compound  symmetry  system  functional  remark  result  measured
americium oxybromide  P4/nmm, No. 129  -  DFT-r2SCAN  -  atomic volume 21.9 Å^3/atom  volume 20.20 Å³/atom (diffraction)
CsAg(BF4)2  R-3  -  DFT-r2SCAN  -  electron effective mass 0.87 mₑ  -
cotunnite-type calcium fluoride  -  Na dopant on a Ca site (Na_Ca), under the most favorable growth conditions for the defect  r2SCAN with HSE06 band edges  further charges may be stable  formation energy ΔEf with the Fermi level at the center of the bandgap -2.09 eV  -
amorphous Zn0.6Ti0.4O1.4 on 4H-SiC  -  -  r2SCAN with hybrid band edges  a learned potential made the glass  valence-edge offset (barrier for holes from 4H-SiC into Zn0.6Ti0.4O1.4) 1.814 eV  -
K3YV2O8  P-3m1  electrons  r2SCAN + spin-orbit coupling  -  S at carrier concentration 1e+18 cm⁻³ and T = 600 K -722 μV K⁻¹; S at carrier concentration 1e+19 cm⁻³ and T = 600 K -524 μV K⁻¹; S at carrier concentration 1e+20 cm⁻³ and T = 600 K -328 μV K⁻¹; S at carrier concentration 1e+21 cm⁻³ and T = 600 K -149 μV K⁻¹  -
Br9Cd2Cs3Ge  P-3m1, No. 164  -  r2SCAN+rVV10  -  atomic volume 33.2 Å^3/atom  -
Mg2RhSrZn  P4/mmm, No. 123  -  DFT-r2SCAN  -  atomic volume 24.2 Å^3/atom  -
P21/c TlAsS2(001) with a P63mc InN(11-20) overlayer  -  -  r2SCAN+rVV10  -  interface separation energy 1.17 J/m²; shortest nearest-neighbor distance across the interface 1.90 Å; interfacial dipole 0.15 eV  -
Br4PbYb  P2/m, No. 10  -  r2SCAN+rVV10 shifted to the HSE06 gap  -  refractive index in the long-wavelength limit 2.00; high-frequency dielectric constant ε∞ 4.00; 589 nm refractive index 2.12; Δn (long-wavelength limit) 0.150; birefringence at a wavelength of 589 nm 0.239; energy at which direct absorption first reaches 1 per micrometre 2.38 eV  -
AgHSZn  R-3m, No. 166  -  DFT-r2SCAN  -  lowest optical phonon frequency at Γ (imaginary shown as negative) -73.81 cm-1; mean clamped-ion dielectric constant 7.090; n∞ (orientational average) 2.663; birefringence Δn (ne − no) 0.044  -
Pd13Sb2  P-1, No. 2  -  DFT-r2SCAN  -  enthalpy of formation -0.24 eV per atom  -
K2LiMnO4  C2/m, No. 12  -  r2SCAN+U  -  Js 0.20 T  -
Sc5Se7  C2/m, No. 12  (0 0 1) slab, Se termination above Sc  DFT-r2SCAN  -  averaged surface energy E_surf 0.40 J/m²; azimuthally averaged mean surface stress (tensile > 0) -0.6 N/m  -
Ga6Gd2Tc  Fm-3m, No. 225  -  DFT-r2SCAN  -  mean Bader charge on gadolinium atoms 1.51 e; mean Bader charge on technetium atoms -0.41 e; mean Bader charge on gallium atoms -0.43 e  -
Co4Fe7Ga  P4/mmm, No. 123  -  DFT-r2SCAN  -  net magnetization 2.12 μB per atom  -
P-31m BaSb2O6(11-20)/R-3 La4Ti3O12(0001) heterojunction  -  -  r2SCAN+rVV10 with HSE06 band edges  -  valence band offset ΔEv (positive if lower in La4Ti3O12) -0.43 eV; conduction band offset ΔEc (positive if lower in La4Ti3O12) -0.06 eV  -
Hf3CoRh2  P4/mmm  -  DFT-r2SCAN  -  Fermi-level density of states 0.60 per eV per atom  -
MgRu2Sn  Fm-3m, No. 225  -  DFT-r2SCAN  -  net magnetization 0.14 μB per atom  -
HfZr2B6  P6/mmm  -  DFT-r2SCAN  -  D(EF) with spin-orbit interaction 0.08 per eV per atom; cohesion energy calculated with SO coupling 7.10 eV per atom  -
CdCs2Np2Se6  C2/m, No. 12  -  DFT-HSE06  -  computed direct gap Eg^dir 2.36 eV  -
Ca3Pd2Pt  P4/mmm, No. 123  -  DFT-r2SCAN  -  lightness in the CIE L*a*b* color space 86; a* coordinate in CIELAB color space 1; colour coordinate b* 15; CIE 1976 a,b chroma 15  -
Hf4N3Sc2Sn3  C2/c, No. 15  -  DFT-r2SCAN  -  mean Bader charge on scandium atoms 1.53 e; mean Bader charge on hafnium atoms 1.54 e; mean Bader charge on tin atoms -1.06 e; mean Bader charge on nitrogen atoms -2.02 e  -
CuGeInSe4  I-4, No. 82  F dopant on a Se site (F_Se)  r2SCAN+rVV10 with HSE06 band edges  -  (+/-) transition level above the valence band 0.94 eV; (+/-) transition level below the conduction band 0.79 eV  -
Ti5VCo6  Immm  -  DFT-r2SCAN  -  resistivity–mean free path product along the worst axis 16.5 ×10⁻¹⁶ Ω m²; charge-current spin polarization Pj 43 %  -